Computed values

La2Si3O9 (P6_3/m), hole transport
functional: r2SCAN + spin-orbit coupling
Seebeck coefficient at 600 K (doping 1e+18 per cm³): 763 μV/K
Seebeck coefficient at 600 K (doping 1e+19 per cm³): 564 μV/K
Seebeck coefficient at 600 K (doping 1e+20 per cm³): 366 μV/K
Seebeck coefficient at 600 K (doping 1e+21 per cm³): 168 μV/K

IrAsSe (Pca2_1), hole transport
functional: HSE06 + spin-orbit coupling
highest power factor over relaxation time (300 K): 26 ×10¹⁰ W/(m K² s)
highest power factor over relaxation time (600 K): 52 ×10¹⁰ W/(m K² s)
highest power factor over relaxation time (900 K): 71 ×10¹⁰ W/(m K² s)

In4PbGe3Te4 (Pm)
functional: PBEsol+D3(BJ)
calculated band gap: 0.0 eV

intermetallic TaNb4 (I4/m)
functional: PBEsol
density of states within about 0.4 eV of the Fermi level: 1.377 states/eV per atom
shear modulus (Hill average): 39.09 GPa
Young's modulus (Hill average): 109.6 GPa
elastic constant C11: 249.7 GPa
elastic constant C12: 166.9 GPa
elastic constant C13: 145.3 GPa

barium calcium telluride (BaCa4Te5) (C2/m), hole transport
functional: r2SCAN + spin-orbit coupling
Seebeck coefficient at 600 K (doping 1e+18 per cm³): 549 μV/K
Seebeck coefficient at 600 K (doping 1e+19 per cm³): 352 μV/K
Seebeck coefficient at 600 K (doping 1e+20 per cm³): 169 μV/K
Seebeck coefficient at 600 K (doping 1e+21 per cm³): 46 μV/K

non-crystalline Co–Fe–Zr–B (57 at.% Co, 28 at.% Fe, 7 at.% Zr and 8 at.% B)
functional: r2SCAN
remark: a learned potential made the glass
density: 8.09 g/cm³

Mg2Ga2Se3S2 (P-3m1)
functional: r2SCAN+rVV10 shifted to the HSE06 gap
calculated onset above band gap: 1.03 eV
onset of direct absorption at 10 per μm: 3.50 eV
direct absorption at 589 nm: 0.24 per μm
efficiency of an ideal solar cell 0.5 μm thick by direct absorption: 11.2 %

β-PbO, at 4 GPa
functional: v2-sregTM
hole mass (harmonic mean over directions): 1.685 m_e

KTb(SeO4)2 (P-3)
functional: r2SCAN
mean Bader basin volume (K): 20.7 Å³
mean Bader basin volume (Tb): 14.3 Å³
mean Bader basin volume (Se): 8.5 Å³
mean Bader basin volume (O): 18.4 Å³

sodium plutonium chloride (NaPu2Cl8) (C2/m)
functional: r2SCAN+rVV10
calculated band gap with spin-orbit coupling: 0.00 eV

lanthanum scandium bismuth sulfide (La2Sc4Bi2S) (Cm)
functional: r2SCAN
density: 6.156 g/cm³
mean distance to the nearest neighbour: 2.857 Å
lattice constant a: 12.43 Å
lattice constant b: 4.110 Å
lattice constant c: 9.595 Å
β of the conventional cell: 92.36 °

CdZn3Se2Te2 (Cm), (001) in-plane biaxial strain of +1.2%
functional: Stillinger-Weber (force field)
volume: 27 Å³/atom

gold vanadium sulfide (AuV2S4) (Imm2), (031) surface, S termination above Au, S and V, from the bulk band edges
functional: r2SCAN
surface ionization energy: 5.7 eV

RhSi2O(PO4)3 (P321)
functional: r2SCAN
largest shear thickness coupling k2: 0.0 %
largest clamped film e31f: 0.04 C/m²
largest harvesting figure: 0.04 GPa

zirconium titanium sulfide (Zr2TiS6) (C2/m), evaluated at temperature T = 300 K
functional: r2SCAN+rVV10
lattice thermal conductivity within one 100 nm grain (a): 1.5 W/(m K)
lattice thermal conductivity within one 100 nm grain (b): 4.0 W/(m K)
lattice thermal conductivity within one 100 nm grain (c): 2.1 W/(m K)

intermetallic Ti3Cu4 (I4/mmm), (001) in-plane biaxial strain of -2.4%
functional: LDA
density of states within about 0.2 eV of the Fermi level: 0.631 states/eV per atom
spin polarisation near the Fermi level: -0.95 %
largest spin moment on one atom: 0.083 μB
observed: unstrained Ti3Cu4 (I4/mmm): ordered moment 0.17 μB (single crystal, for Ti, 5 K, single-crystal neutron diffraction)